Ca2PtH4 (No. 59) by HSE06 -> calculated energy band gap 1.54 eV
zinc-blende BeSe, under an applied pressure of 20 GPa by SOGGA11 -> calculated energy band gap 1.72 eV [measured: BeSe (F-43m) at ambient pressure: band gap 4.2 eV]
Sr3Zn4 (Cmcm) by r2SCAN -> calculated energy band gap 0.00 eV
AuLiS (Cmcm) by HSE06 -> calculated energy band gap 2.34 eV
Rb3OsH7 (No. 42) by HSE06 -> calculated energy band gap 3.87 eV
Al4CO4 (No. 36), ε_[010] = -2%, uniaxial by r²SCAN+D3(BJ)-ATM -> calculated energy band gap 4.32 eV
Ag7AuF12 (Immm) by HSE06 -> calculated energy band gap 0.00 eV
AuSb3O6 (P2/m), at 10 GPa by r²SCANh -> calculated energy band gap 1.35 eV
rhombohedral CrBr3 by B3LYP (remark: it relaxed far from the starting structure) -> calculated energy band gap 3.43 eV [measured: optical gap 1.48 eV (1.6 K, photoluminescence)]
Li3LaPu2S6 (No. 12) by r2SCAN -> calculated energy band gap 0.89 eV
Cr3Si-type Nb3Al by TASK -> calculated energy band gap 0.00 eV [measured: band gap 0 eV (a metal, no gap)]
YAu3 (No. 59) by HSE06 -> calculated energy band gap 0.00 eV